HSE06 hybrid DFT run on orthorhombic Ta₃WCo₂ [Fmm2], -1.5% biaxial strain parallel to (001) finished: lowest optical phonon at the zone centre (negative if imaginary) = 78.01 cm⁻¹
r2SCAN meta-GGA run on tetragonal CoRh₂Ni [I4̄m2] finished: lowest optical phonon at the zone centre (negative if imaginary) = 157.9 cm⁻¹
PET-OMAD-S (machine-learned potential) run on orthorhombic Sn₂Se₃S [Fmm2], cell parameters taken from Pb₂Se₃S finished: lowest optical phonon at the zone centre (negative if imaginary) = -87.27 cm⁻¹
r²SCAN+D3(BJ) run on tetragonal LuSb₂O₄Cl [P4/mmm], +0.8% biaxial strain parallel to (100) finished: lowest optical phonon at the zone centre (negative if imaginary) = 71.84 cm⁻¹, mean electronic relative permittivity = 5.518, long-wavelength refractive index (mean over directions) = 2.349
rev-vdW-DF2 run on tetragonal beryllium telluride [P4/nmm] finished: lowest optical phonon at the zone centre (negative if imaginary) = 65.97 cm⁻¹, mean lattice thermal conductivity at 300 K = 15.00 W/(m K), lattice thermal conductivity across the c axis at 300 K = 21.75 W/(m K), lattice thermal conductivity along the c axis at 300 K = 1.503 W/(m K), mean lattice thermal conductivity at 300 K with a single isotope of each element = 15.78 W/(m K)
r2SCAN meta-GGA run on rhombohedral Be₂Zn₃S₂Te₃ [R3m] finished: lowest optical phonon at the zone centre (negative if imaginary) = 36.27 cm⁻¹
SevenNet-l3i5 (machine-learned potential) run on tetragonal Ca₂CdH₆ [I4/mmm] (remark: doubtful: it relaxed to a cell whose proportions differ from the given one's by over 8%) finished: lowest optical phonon at the zone centre (negative if imaginary) = -70.64 cm⁻¹
HISS run on Mg2GeO4 [Fd-3m], -3% uniaxial strain along [001] finished: lowest optical phonon at the zone centre (negative if imaginary) = 206.4 cm⁻¹
r²SCAN+D3(BJ) run on Mo3S2SeTe3 [Cm], at 2 GPa finished: lowest optical phonon at the zone centre (negative if imaginary) = 83.87 cm⁻¹
r2SCAN meta-GGA run on tetragonal Cd₃Pt₄Hg [I4/mmm] finished: lowest optical phonon at the zone centre (negative if imaginary) = 66.11 cm⁻¹
r2SCAN meta-GGA run on tetragonal MgCu₂GeTe₄ [I4̄2m], +3% biaxial strain parallel to (001) finished: lowest optical phonon at the zone centre (negative if imaginary) = 50.85 cm⁻¹
DFT (PBEsol) run on tetragonal KBaSeI [P4/mmm] finished: lowest optical phonon at the zone centre (negative if imaginary) = 35.86 cm⁻¹, mean electronic relative permittivity = 4.310, mean lattice thermal conductivity at 300 K = 2.767 W/(m K), lattice thermal conductivity across the c axis at 300 K = 3.160 W/(m K), lattice thermal conductivity along the c axis at 300 K = 1.980 W/(m K), mean lattice thermal conductivity at 300 K with a single isotope of each element = 2.775 W/(m K)
rev-vdW-DF2 run on orthorhombic boron nitride [Fmm2], -1% biaxial strain parallel to (010) finished: lowest optical phonon at the zone centre (negative if imaginary) = 738.8 cm⁻¹
r2SCAN meta-GGA run on In4AlGaP2As4 [Cm], +1.5% biaxial strain in the (001) plane, other dimensions held finished: lowest optical phonon at the zone centre (negative if imaginary) = 48.47 cm⁻¹
r²SCAN+D4 run on rhombohedral RbZn₂BO₃Cl₂ [R32], at a pressure of 6 GPa finished: lowest optical phonon at the zone centre (negative if imaginary) = -25.16 cm⁻¹, mean electronic relative permittivity = 2.721, long-wavelength refractive index (mean over directions) = 1.649, birefringence (extraordinary less ordinary index) = -0.051
MACE-MPA-0 (machine-learned potential) run on SrCd4Mg [P4/mmm] finished: lowest optical phonon at the zone centre (negative if imaginary) = 46.02 cm⁻¹
DFT (PBEsol) run on LiZrPdAl [F-43m] finished: lowest optical phonon at the zone centre (negative if imaginary) = 186.0 cm⁻¹, birefringence (extraordinary less ordinary index) = 0.000
HSE06+D3 run on cubic tetrafluorosilane [I4̄3m], at a pressure of 8 GPa finished: lowest optical phonon at the zone centre (negative if imaginary) = 226.8 cm⁻¹
rVV10 run on monoclinic ThSe₂Cl₂ [C2/m], -3% biaxial strain parallel to (001) finished: lowest optical phonon at the zone centre (negative if imaginary) = 36.92 cm⁻¹
DFT (PBEsol) run on HfVTi2N4 [Pmm2] finished: lowest optical phonon at the zone centre (negative if imaginary) = 195.0 cm⁻¹, electron-phonon coupling constant λ = 0.475, electrons' mean free path at 300 K = 3.551 nm
r2SCAN meta-GGA run on orthorhombic La₂NiZn [Amm2] finished: lowest optical phonon at the zone centre (negative if imaginary) = 50.40 cm⁻¹
rev-vdW-DF2 run on rhombohedral KRhSe₂ [R3m], -1.5% biaxial strain parallel to (0001) finished: lowest optical phonon at the zone centre (negative if imaginary) = 103.4 cm⁻¹
PET-OMat-S (machine-learned potential) run on orthorhombic Mn₂CoSi₃ [Cmmm] (remark: not the ground state) finished: lowest optical phonon at the zone centre (negative if imaginary) = 130.6 cm⁻¹
DFT (PBEsol) run on Pb4SnSTe4 [R-3m], +1% biaxial strain in the (10-10) plane finished: lowest optical phonon at the zone centre (negative if imaginary) = 26.86 cm⁻¹
r2SCAN meta-GGA run on zinc-blende ZnTe, ε_[111] = +1.6%, uniaxial finished: lowest optical phonon at the zone centre (negative if imaginary) = 170.5 cm⁻¹, mean electronic relative permittivity = 7.870, long-wavelength refractive index (mean over directions) = 2.805 [experiment: unstrained ZnTe (F-43m): electronic permittivity = 7.4, refractive index = 2.719 (at 2000 nm, 293 K, recommended fit to published measurements)]
PET-MAD-S 1.6 (machine-learned potential) run on rhombohedral Ti₃Nb₃Au₂ [R32] finished: lowest optical phonon at the zone centre (negative if imaginary) = 80.42 cm⁻¹
DFT (PBEsol) run on Hf4PtAg [P4/mmm] finished: lowest optical phonon at the zone centre (negative if imaginary) = 62.46 cm⁻¹
HISS run on cubic RhSn₂ [Fm3̄m], (001)-plane biaxial strain: +2%, cell clamped out of plane finished: lowest optical phonon at the zone centre (negative if imaginary) = 128.7 cm⁻¹
HSE06 hybrid DFT run on Heusler ZrPd₂Sn finished: lowest optical phonon at the zone centre (negative if imaginary) = 89.05 cm⁻¹
AM05 run on cubic MnHfF₆ [Fm3̄m] finished: lowest optical phonon at the zone centre (negative if imaginary) = 48.52 cm⁻¹
DFT (PBEsol) run on ReO3-type CaHfF₆ finished: lowest optical phonon at the zone centre (negative if imaginary) = 23.11 cm⁻¹, mean electronic relative permittivity = 1.949, long-wavelength refractive index (mean over directions) = 1.396, birefringence (extraordinary less ordinary index) = 0.000
r2SCAN meta-GGA run on PbCO2Cl [C2/m], -2% biaxial strain in the (010) plane finished: lowest optical phonon at the zone centre (negative if imaginary) = 36.21 cm⁻¹, mean electronic relative permittivity = 4.320, long-wavelength refractive index (mean over directions) = 2.079